* TeO2 (space group C2/c, monoclinic): r2SCAN+rVV10 volume 15.3 Å³ per atom [experiment: TeO2 (P41212): volume = 14.66 Å³/atom (diffraction)]
* T′-phase La2CuO4, -2.25% equibiaxial strain in (100): MS1 volume 14.0 Å³ per atom [experiment: unstrained La2CuO4 (Cmce): volume = 13.58 Å³/atom (diffraction)]
* RbPuIrO6 (space group C2/m, monoclinic): r2SCAN volume 16.2 Å³ per atom
* Rb3K2CuAsP (space group R3m, rhombohedral): HISS volume 32.0 Å³ per atom
* Zr3TiSb2As2 (space group P-3m1), P3m1 order with 5% unlike pairs: PBEsol volume 20.9 Å³ per atom
* Nb2GeO6 (space group C2/c): MACE-MPA-0 (machine-learned potential) volume 13.3 Å³ per atom
* Y2Ni6Ga (space group C2/m, monoclinic): r2SCAN volume 14.4 Å³ per atom
* Ti3Al (space group P6_3/mmc, hexagonal): r2SCAN volume 16.6 Å³ per atom [experiment: volume = 16.72 Å³/atom (300 K, diffraction)]